Computed values

When Sb2Se3(100) with a Pt(100) overlayer is calculated with r²SCAN+rVV10, the shortest distance across is 2.42 Å and the interface dipole is 0.545 eV.

When C26H39Cl2DyN2O4 (C2) is calculated with r²SCAN+rVV10, the mean Bader charge (N) is -1.29 e, the mean Bader charge (H) is 0.03 e, the mean Bader charge (Dy) is 2.15 e, the mean Bader charge (C) is 0.21 e, the mean Bader charge (O) is -1.13 e and the mean Bader charge (Cl) is -0.76 e.

We ran r²SCAN+rVV10 on GeIrTe4 (No. 12) and found that its field gradient Vzz (Ge) is -4.61 ×10²¹ V/m², its field gradient's asymmetry (Ge) is 0.69, its quadrupole coupling size (Ge) is 21.9 MHz and its highest NQR line (Ge) is 3.50 MHz.

We ran r²SCAN+D3(BJ) on a sheet of Sn2SSe3 (Cm) (2 layers) and found that its cleavage energy is 0.30 J/m2.

When PtYSr2O6 (No. 225) is calculated with r²SCAN, the states at the Fermi level per eV per atom of its element (Sr 4d) is 0.070, the states at the Fermi level per eV per atom of its element (Y 4d) is 0.023, the states at the Fermi level per eV per atom of its element (Pt 5d) is 1.46 and the states at the Fermi level per eV per atom of its element (O 2p) is 0.35.

When Rb2Cd3SnP4 (Cm) is calculated with HSEsol, the computed band gap is 0.10 eV.

We ran r²SCAN on HfAgGe (I4/mmm) and found that its plasma frequency is 4.06 eV, its rms Fermi velocity is 7.04 ×10⁵ m/s, its resistivity times mean free path is 21.4 ×10⁻¹⁶ Ω m², its lowest plasma frequency is 3.45 eV, its highest plasma frequency is 4.34 eV and its resistivity times mean free path along best axis is 18.9 ×10⁻¹⁶ Ω m².

When IrTaGe (No. 216) is calculated with HSE, the computed band gap is 1.62 eV. As measured, it has a band gap of 1.64 eV (cubic half-Heusler (LiAlSi-type), ceramic, 300 K, UV-vis diffuse reflectance).

We ran r²SCAN on NbZnGa2 (P4/mmm) and found that its nearest neighbours (Nb–Ga) is 2.77 Å and its nearest neighbours (Zn–Ga) is 2.77 Å.

When BiAg3S4 (No. 121) is calculated with HSE, the volume is 25.3 Å³/atom.

When InBPSb (R3m) is calculated with DFT-LDA, the density of states within about 0.2 eV of the Fermi level is 0.243 states/eV per atom.

When AlAg2Mg3 (No. 227) is calculated with r²SCAN, the wavelength (dip in reflectance) is 460 nm and the reflectance (dip in reflectance) is 73 %.